{"compound": "Ni12SrB6", "space_group": "R-3m", "method": "PBEsol+DMFT at 600 K with a fixed double counting", "magnetic-ion share of the DMFT DOS at the gap edge where that share is smaller (0 if gapless or if a wide band sets the gap) [%]": 0.0}
{"compound": "Mo6WNb", "space_group": "Pmmm", "system": "2 + 2 superlattice", "method": "GGA-PBE", "D(E) averaged from about 0.4 eV below to about 0.4 eV above EF [states/eV per atom]": 0.551}
{"compound": "ordered Ge0.25Si0.75", "space_group": "P-4m2", "system": "+3.6% biaxial strain in the (110) plane, other dimensions held", "method": "PBE0", "calculated direct band gap [eV]": 2.140}
{"compound": "ZrBa2Si2O8", "space_group": "P-3", "method": "r²SCAN", "calculated Eg (direct) [eV]": 4.85}
{"compound": "MgPtAl2", "space_group": "Cmcm", "method": "linear response in PBEsol", "λ": 0.33}
{"compound": "Cd2PtEuGe", "space_group": "I4mm", "method": "r²SCAN", "mass per unit volume [g/cm^3]": 9.62, "cohesive energy of the solid [eV atom⁻¹]": 3.36, "density of states at the Fermi energy [per eV per atom]": 0.71}
{"compound": "ordered Ta0.5Nb0.5Ge", "space_group": "P-6m2", "method": "GGA-PBEsol", "D(E) averaged from about 0.2 eV below to about 0.2 eV above EF [states/eV per atom]": 0.878, "⟨vF⟩ [10⁵ m/s]": 3.749, "C11 [GPa]": 148.6, "C12 [GPa]": 160.9, "C13 [GPa]": 19.27, "C33 [GPa]": 401.7}
{"compound": "Na3HTe", "space_group": "Pm-3m", "method": "r²SCAN", "calculated bandgap [eV]": 3.39}
{"compound": "MgO", "space_group": "Fm-3m", "method": "GGA-PBEsol", "unit-cell parameter a [Å]": 4.210, "mass per unit volume [g/cm^3]": 3.588, "mean nearest-neighbor separation [Å]": 2.105, "minimum first-shell coordination distance d_min of Mg [Å]": 2.105, "distance from Mg to its farthest first-shell neighbor [Å]": 2.105, "observed": "a = 4.211 Å (rock salt), density = 3.58 g/cm³ (periclase, 298 K)"}
{"compound": "Zn2Pd6SiP", "space_group": "P4mm", "system": "wavelength: 532, thickness: 10", "method": "GGA-PBEsol", "C* (CIE L*C*h)": 12, "solar-weighted absorptance of a planar surface [%]": 37, "light transmittance τv of a layer of thickness 10 nm under daylight illumination [%]": 35, "energy width of the hyperbolic regime [eV]": 0.00, "difference in %R between polarizations (λ = 532 nm) [points]": 7}
{"compound": "W2Ta2Se3Te5", "space_group": "P3m1", "method": "BLYP", "remark": "doubtful: it includes the strain energy of another functional's geometry", "formation energy [eV atom⁻¹]": -0.25}
{"compound": "Be3Ni3Co2W4", "space_group": "Amm2", "method": "r²SCAN", "incompressibility [GPa]": 258}
{"compound": "PtRb2Cl2F4", "space_group": "I4/mmm", "method": "G₀W₀@r²SCAN (with r²SCAN's spin-orbit coupling added)", "calculated spin-orbit-corrected G0W0 minimum direct gap [eV]": 4.78, "calculated G₀W₀+SOC gap difference Eg(direct) − Eg(fundamental) [eV]": 0.00}
{"compound": "ZnSnTe2", "space_group": "R-3m", "method": "SCAN", "D(E) averaged from about 0.2 eV below to about 0.2 eV above EF [states/eV per atom]": 0.305, "⟨vF⟩ [10⁵ m/s]": 8.144}
{"compound": "cubic BN", "method": "GGA-PBE", "atomic volume [Å³ per atom]": 6.0, "observed": "volume = 5.91 Å³/atom (diffraction)"}
{"compound": "PbSrSiGeO6", "space_group": "Pmmm", "system": "+1.5% biaxial strain in the (001) plane", "method": "GW (G₀W₀@PBE)", "calculated direct band gap [eV]": 2.266}
{"compound": "InAu2Sb", "space_group": "P-6m2", "method": "r²SCAN", "ρ(300 K) [μΩ·cm]": 16.2}
{"compound": "Mn2NaP2", "space_group": "P-3m1", "method": "r²SCAN", "mass per unit volume [g/cm^3]": 3.37, "energy above the convex hull of competing phases [meV per atom]": 59, "cohesive energy of the solid [eV atom⁻¹]": 3.45, "density of states at the Fermi energy [per eV per atom]": 0.27}
{"compound": "GaO", "space_group": "Pbca", "method": "HSE06", "calculated Eg (direct) [eV]": 3.23}
{"compound": "Au2Ba5O8", "space_group": "I4/mmm", "method": "r²SCAN", "average electron effective mass [m_e]": 0.60}
{"compound": "Zn2PbS2", "space_group": "P3m1", "system": "wavelength: 555, thickness: 200", "method": "GGA-PBEsol", "smallest principal value of ħω_p [eV]": 0.09, "intermediate-to-maximum principal plasma frequency ratio": 1, "optical transmission window width above the lowest-energy plasmon [eV]": 0.00, "reflectance at 555 nm [%]": 33, "quasi-static Q_LSPR (−ε1/ε2) at 555 nm": 0.00, "lightness index L*": 65}
{"compound": "PO2", "space_group": "C2", "method": "GGA-PBE", "mass per unit volume [g/cm^3]": 1.68, "energy above the convex hull of competing phases [meV per atom]": 35, "cohesive energy of the solid [eV atom⁻¹]": 5.01, "observed": "PO2 (phase not stated): density = 2.54 g/cm³ (single crystal, 296 K)"}
{"compound": "ScN", "space_group": "Fm-3m", "system": "on the lattice of LuN", "method": "WC+SOC", "remark": "doubtful: the gap is so narrow that the bands may be crossed or inverted", "calculated bandgap [eV]": 0.11, "observed": "unstrained ScN (rock salt, Fm-3m): band gap = 1.2 eV (ARPES)"}
{"compound": "MoCoCl5", "space_group": "C222_1", "method": "r²SCAN+U+rVV10", "atomic volume [Å³ per atom]": 24.2}